We ran r²SCAN on P2 Pd13 in P-1, No. 2 and found that its intraband plasma frequency is 3.14 eV, its root-mean-square Fermi velocity is 3.67 ×10⁵ m/s, its λ × ρ_0 is 19.5 ×10⁻¹⁶ Ω m², its smallest intraband plasma frequency is 2.81 eV, its largest principal value of ω_p is 3.40 eV and its resistivity–mean free path product along the best axis is 17.0 ×10⁻¹⁶ Ω m².
We ran r²SCAN on Pd1 Rh1 Sn2 Sr1 in P4/nmm, No. 129 and found that its Sr 4d partial density of states at the Fermi level per eV per Sr atom is 0.35, its Rh 4d partial density of states at the Fermi level per eV per Rh atom is 0.31, its Pd 4d partial density of states at the Fermi level per eV per Pd atom is 0.23, its Sn 5s partial density of states at the Fermi level per eV per Sn atom is 0.054 and its Sn 5p partial density of states at the Fermi level per eV per Sn atom is 0.40.
When the hydrogen interstitial (H_{i}) in monoclinic Ba2BiSbO6 (at the allowed chemical potentials that minimize its formation energy) is calculated with r²SCAN with HSE06 band edges, the formation energy at the VBM for charge state -1 is 4.50 eV.
When Al5 Au1 La1 Ni1 in Imm2, No. 44 is calculated with r²SCAN (remark: metallic, and in good metals electrons carry most of the heat), the bulk/shear modulus ratio is 1.66, the longitudinal wave speed c_L is 5.52 km s⁻¹, the transverse sound velocity is 3.19 km s⁻¹, the average sound speed v_avg is 3.54 km s⁻¹, the Debye temperature is 401 K and the amorphous limit of the lattice thermal conductivity is 0.96 W/(m·K).
We ran r²SCAN+U on Br6 Mg1 Rb1 U1 in P-31c, No. 163 and found that its energy above the hull (EAH) is 33 meV atom⁻¹ and its mass density is 3.97 g/cm³.
When Tb10In3Bi3 in P-62m is calculated with r²SCAN, the avg. imaginary dielectric constant from band-to-band transitions (800–2500 nm) is 24.5, the average C_abs/V of a small sphere in water (λ = 700–1350 nm) is 5.4 μm² per μm³ and the average C_abs/V of a small sphere in water (λ = 400–700 nm) is 17.0 μm² per μm³.
When Pd1 Sr2 Zn7 in P-4m2, No. 115 is calculated with r²SCAN, the ρλ along the worst axis is 21.0 ×10⁻¹⁶ Ω m².
When amorphous Ge20Se59Te21 is calculated with r²SCAN+rVV10 (remark: a learned potential made the glass; this method failed its lab check; its conductivities tend to be low), the Allen–Feldman κ at 100 K is 0.121 W/(m·K), the Allen–Feldman κ at 150 K is 0.127 W/(m·K), the Allen–Feldman κ at 200 K is 0.129 W/(m·K), the Allen–Feldman κ at 250 K is 0.131 W/(m·K), the Allen–Feldman κ at 400 K is 0.132 W/(m·K) and the Allen–Feldman κ at 500 K is 0.132 W/(m·K).
We ran HSE06 with spin–orbit coupling on holes in MgCd2O3 in P-3m1 and found that its Seebeck coefficient α for a doping density of 1e+18/cm³ at 900 K is 879 μV/K, its Seebeck coefficient α for a doping density of 1e+19/cm³ at 900 K is 681 μV/K, its Seebeck coefficient α for a doping density of 1e+20/cm³ at 900 K is 483 μV/K and its Seebeck coefficient α for a doping density of 1e+21/cm³ at 900 K is 285 μV/K.
When stannite Cu2CdSiTe4 in I-42m, No. 121 (temperature: 300) is calculated with Boltzmann equation in r²SCAN, the r2SCAN BTE lattice thermal conductivity at 300 K, averaged over x, y and z is 4.87 W/(m·K), the minimum over directions of the lattice thermal conductivity κ_l at 300 K from r2SCAN Boltzmann transport is 4.23 W/(m·K), the κ_L,max/κ_L,min at 300 K (r2SCAN, BTE) is 1.23, the mean relative phonon linewidth at 300 K (BTE, r2SCAN) is 1.50 % and the off-diagonal share of the lattice thermal conductivity at 300 K from r2SCAN Boltzmann transport is 1.91 %.
We ran r²SCAN on Al1 Pd2 Y5 in I4/mcm, No. 140 and found that its Y 4d partial density of states at the Fermi level per eV per Y atom is 1.12, its Pd 4d partial density of states at the Fermi level per eV per Pd atom is 0.14 and its Al 3p partial density of states at the Fermi level per eV per Al atom is 0.63.
When Au3 Ba1 Zn2 in Cmcm, No. 63 is calculated with r²SCAN, the magnitude of the Zn quadrupole coupling constant is 6.00 MHz and the highest Zn NQR frequency is 1.79 MHz.
When Pu1 Se1 Te2 in Cmcm, No. 63 is calculated with r²SCAN+rVV10, the first-neighbor distance r(Pu–Se) is 2.94 Å and the d_NN(Te–Te) is 3.02 Å.
When ordered Sn0.5Ge0.5 in F-43m, No. 216 is calculated with r²SCAN+rVV10, the B_0 is 57 GPa.
We ran SG4 on ytterbium oxysulfide in P-3m1, No. 164 (at p = 12 GPa) and found that its average volume per atom is 14.0 Å³/atom.
When a (201)-oriented surface of Ge1 Si5 Ta1 W2 in C2, No. 5 is calculated with r²SCAN, the E_surf is 1.76 J m⁻².
We ran vdW-DF-C09 on RhCdAuZn3 in I4/mmm (remark: doubtful: it includes the strain energy of another functional's geometry) and found that its energy of mixing ΔE_mix (reference states: RhAu2Zn3 and RhCd2Zn3, both in space group P4/mmm) is -22.61 meV atom⁻¹.
When alpha-manganese telluride is calculated with r²SCAN, the average volume per atom is 24.5 Å³/atom. When it is measured, the volume is 25.08 Å³/atom (diffraction).
When strontium orthostannate in Pbam, No. 55 is calculated with r²SCAN, the vibrational frequency with the highest IR intensity is 281 1/cm, the integrated IR intensity (strongest peak) is 1498 km/mol, the total IR intensity is 4253 km/mol and the frequency of the highest polar LO mode is 633 1/cm.
We ran DD-RSH-CAM on Li on Ge's site in Li2GeO3 in Cmc21 and found that its ε(0/−) − E_v is 4.92 eV, its E_c − ε(0/−) is 3.18 eV, its ε(−/2−) − E_v is 6.25 eV and its E_c − ε(−/2−) is 1.85 eV.
We ran r²SCAN on Ag as a dilute alloying solute in In1 N1 Zr2 in P63/mmc, No. 194 (remark: it replaces In) and found that its solution energy E_sol at solute saturation is 0.35 eV and its solute misfit volume is -0.9 Å³ per solute atom.
We ran HSE on CZTS in Pmn21, No. 31 and found that its strong-absorption edge at α = 10 × 10⁴ cm⁻¹ is 2.984 eV, its reflectance R at λ = 589 nm is 20.52 %, its index of refraction at 589 nm is 2.645, its extinction coefficient at 589 nm is 0.164, its index of refraction at 193 nm is 2.510 and its extinction coefficient at 193 nm is 1.322. In experiments on Cu2ZnSnS4 (I-4), the refractive index is 2.694 (at 1549.8 nm, 300 K, spectroscopic ellipsometry).
When Ba1 La2 Mn1 Se5 in I4/mcm, No. 140 is calculated with r²SCAN+rVV10, the B_0 is 53 GPa.
When Fe3Pd in P4/mmm is calculated with r²SCAN, the average net Bader charge per Fe atom is 0.22 e and the average net Bader charge per Pd atom is -0.65 e.
When SrLa5Mg6 in Immm is calculated with r²SCAN, the stiffness coefficient c44 is 32.9 GPa, the stiffness coefficient c55 is 8.5 GPa and the stiffness coefficient c66 is 33.3 GPa.
We ran r²SCAN on Cs1 H2 In1 O8 P2 in P-1, No. 2 and found that its m_h* (6° from b) is 7.5 m_0 and its hole eff. mass (14° from [1−11]) is 45 m_0.
We ran r²SCAN on MgAgCl3 in R-3 (+4.5% biaxial strain in the (0001) plane) and found that its lowest zone-center optical phonon frequency (negative if imaginary) is 17.08 1/cm, its average electronic part of the relative permittivity is 3.212, its static refractive index n(0) averaged over directions is 1.792 and its birefringence Δn (n_e − n_o) is -0.085.
We ran HSE on Si on Al's site in InAlO3 in P63/mmc and found that its ε(+/0) − E_v is 4.01 eV and its E_c − ε(+/0) is 0.04 eV.
When Ir1 Pt1 Zn6 in Pmm2, No. 25 is calculated with r²SCAN (remark: metallic, and in good metals electrons carry most of the heat), the bulk/shear modulus ratio is 2.99, the longitudinal wave speed c_L is 4.25 km s⁻¹, the transverse sound velocity is 2.04 km s⁻¹, the average sound speed v_avg is 2.30 km s⁻¹, the Debye temperature is 285 K and the amorphous limit of the lattice thermal conductivity is 0.80 W/(m·K).
We ran r²SCAN on Ga2 In1 Ni5 in I4/mmm, No. 139 (remark: metallic, and in good metals electrons carry most of the heat) and found that its bulk/shear modulus ratio is 3.56, its longitudinal wave speed c_L is 5.08 km s⁻¹, its transverse sound velocity is 2.30 km s⁻¹, its average sound speed v_avg is 2.59 km s⁻¹, its Debye temperature is 334 K and its amorphous limit of the lattice thermal conductivity is 1.0 W/(m·K).
When P42/mnm MoO2(100) on R-3 La4Ti3O12(0001) is calculated with r²SCAN+rVV10 (remark: this method failed a lab check: work of separation), the work of interfacial separation is 0.57 J m⁻².
When Dy1 Fe1 Ge2 in P21/m, No. 11 is calculated with r²SCAN, the stiffness coefficient c46 is -0.9 GPa.